Calculated properties

We ran r2SCAN meta-GGA on hexagonal Sn<sub>3</sub>Rh<sub>9</sub>Ho<sub>3</sub>Si<sub>2</sub> (space group P-62m, #189) and found that its maximum phonon energy is 55 meV.
When monoclinic NiNbHfGe<sub>2</sub> (space group C2/m, #12) is calculated with r2SCAN meta-GGA, the DOS near E<sub>F</sub> (about ±0.4 eV) is 0.477 states/eV per atom.
We ran r2SCAN+U+rVV10 on trigonal MnKSbI<sub>6</sub> (space group P312, #149) and found that its absolute value of eQV_zz/h at the manganese nucleus is 1.63 MHz, its highest pure quadrupole resonance frequency of manganese is 0.490 MHz, its EFG tensor eigenvalue V<sub>zz</sub> for Sb is -0.31 ×10²¹ V/m², its quadrupole asymmetry parameter for antimony is 0.04, its absolute value of eQV_zz/h at the antimony nucleus is 4.01 MHz and its highest pure quadrupole resonance frequency of antimony is 1.20 MHz.
When AlTa<sub>3</sub>C<sub>2</sub> MAX phase is calculated with PET-MAD-S 1.6 (machine-learned potential), the volume is 13.1 A^3/atom. In experiments on it, the volume is 13.32 Å³/atom (293 K, diffraction).
When orthorhombic GaScLa (space group Cmcm, #63) is calculated with r2SCAN meta-GGA, the average Bader charge of La is 1.08 e, the average Bader charge of Sc is 1.07 e and the average Bader charge of Ga is -2.15 e.
When monoclinic Ga<sub>2</sub>Ba<sub>3</sub>Ge<sub>4</sub> (space group C2/m, #12) is calculated with r2SCAN meta-GGA, the interband ε<sub>2</sub> averaged over 800–2500 nm is 12.
We ran r2SCAN meta-GGA on monoclinic AmPbF<sub>7</sub> (space group P2<sub>1</sub>, #4) and found that its number of 6s electrons per lead atom in filled states is 0.8, its occupied Pb 6s band centre relative to the VBM is -9.25 eV, its number of 6p electrons per lead atom in filled states is 0.6, its occupied Pb 6p band centre relative to the VBM is -6.15 eV, its number of 6d electrons per americium atom in filled states is 0.9 and its occupied Am 6d band centre relative to the VBM is -5.22 eV.
We ran r2SCAN meta-GGA on cubic SnLa<sub>12</sub>Si<sub>6</sub> (space group Im-3, #204) and found that its average Bader charge of La is 0.99 e, its average Bader charge of Sn is -2.12 e and its average Bader charge of Si is -1.51 e.
When holes in Ba2Pd(PO4)2 (space group C2/m) is calculated with r2SCAN + SOC (remark: The holes are so heavy that they may hop rather than move in bands, which the calculation assumes), the Seebeck coefficient at 900 K and a carrier concentration of 1e+18 cm⁻³ is 797 uV/K, the Seebeck coefficient at 900 K and a carrier concentration of 1e+19 cm⁻³ is 599 uV/K, the Seebeck coefficient at 900 K and a carrier concentration of 1e+20 cm⁻³ is 400 uV/K and the Seebeck coefficient at 900 K and a carrier concentration of 1e+21 cm⁻³ is 196 uV/K.
When KPd2P2 (space group I4/mmm) is calculated with r2SCAN meta-GGA, the volume is 21.5 A^3/atom.
When orthorhombic ThLiRbTe<sub>3</sub> (space group Cmcm, #63) is calculated with r2SCAN+rVV10, the electron DOS effective mass is 0.85 mₑ, the conduction band effective density of states N<sub>c</sub> at 300 K is 2e+19 per cm³, the gap to the next-higher conduction band is 0.11 eV, the hole eff. mass is 1.5 mₑ, the hole DOS mass m<sub>dh</sub> is 4.2 mₑ and the VB effective density of states at 300 K is 2.2e+20 per cm³.
We ran r2SCAN+rVV10 on trigonal Y<sub>2</sub>BaSe<sub>3</sub> (space group P-3m1, #164) and found that its dip position in the reflection spectrum is 500 nm and its reflectance at the dip is 5 %.